Simulation summary

Formula  Symmetry  Case  Theory  Remark  Result  experiment
PbCaSrBr₆  P4₂nm  -  r2SCAN+rVV10  -  d_NN(Ca–Br) 2.88 Å; d_NN(Pb–Br) 3.01 Å; d_NN(Sr–Br) 3.02 Å  -
sodium auride  Cmcm  -  DFT-r2SCAN  -  enthalpy of formation -0.3 eV per atom  -
yttrium monotelluride  P6₃/mmc  -  r2SCAN+rVV10  -  enthalpy of formation -1.5 eV per atom  -
Ge0.9375Sn0.0625/ZnSe on Ge(110)  -  -  HSE06 + spin-orbit coupling  this method failed a lab check: barrier for electrons  CBO (ZnSe − Ge₀.₉₃₇₅Sn₀.₀₆₂₅) 0.140 eV  -
Si2BP  I-42d  holes  r2SCAN + spin-orbit coupling  The undoped crystal's own electrons and holes change the coefficient by 10 μV/K or more up to 10¹⁸ per cm³ at 600 K and up to 10¹⁹ at 900 K, and the second set's often at heavier doping and lower temperature too. Those values hang on the gap, and on giving electrons and holes the same relaxation time. r2SCAN usually makes a gap too narrow. HSE06 gives these bands a gap of 0.93 eV  maximum PF/τ at 300 K with a Seebeck coefficient of at least 100 μV/K in magnitude 13 ×10¹⁰ W/(m K² s)  -
Pt₄Nb₃HfGe₄  Pm  -  DFT-r2SCAN  -  mean atomic volume 16 A^3/atom  -
CaZn2SSe2  I-4m2  -  DFT-HSE06  -  volumetric mass density 3.918 g/cm3; avg. NN distance r_NN 2.494 Å; lattice parameter along the a axis 4.104 Å; c-axis length 18.16 Å; average distance from the Ca site to its 4 nearest neighbors 2.794 Å  -
SnSe (100) (Pnma)/CuSbS₂ (001) heterojunction  -  -  r2SCAN+rVV10 with HSE06 band edges  -  VBO (SnSe − CuSbS₂) 0.739 eV; CBO (SnSe − CuSbS₂) 0.0820 eV  -
rhombohedral bismuth(III) telluride  -  -  DFT-r2SCAN  -  elastic shear modulus 13 GPa; Young's modulus of elasticity 32 GPa  shear modulus = 18 GPa (polycrystal, 300 K, resonant ultrasound), Young's modulus = 32.4 GPa (single crystal, bulk, nanoindentation)
V₅Sn₁₂S₂₂  P1̄  -  r2SCAN+rVV10  -  calculated bandgap 0.0 eV  -
MoScSr₄O₈  P2/m  -  r2SCAN+U shifted to the HSE06 gap  -  calculated absorption onset energy minus bandgap 1.91 eV; lowest photon energy with direct absorption coefficient α_dir ≥ 10 μm⁻¹ 3.54 eV; optical absorption coefficient for vertical transitions at a wavelength of 589 nm 0.20 per μm; limiting efficiency of a 0.5-micrometre-thick solar cell based on the direct absorption spectrum 12.2 %  -
LaOBr (001)/BaWO₄ (001) junction  -  -  r2SCAN+rVV10  -  work of separation W_sep 0.42 J m⁻²; closest atomic contact across the interface 3.08 Å; interfacial dipole energy 0.24 eV  -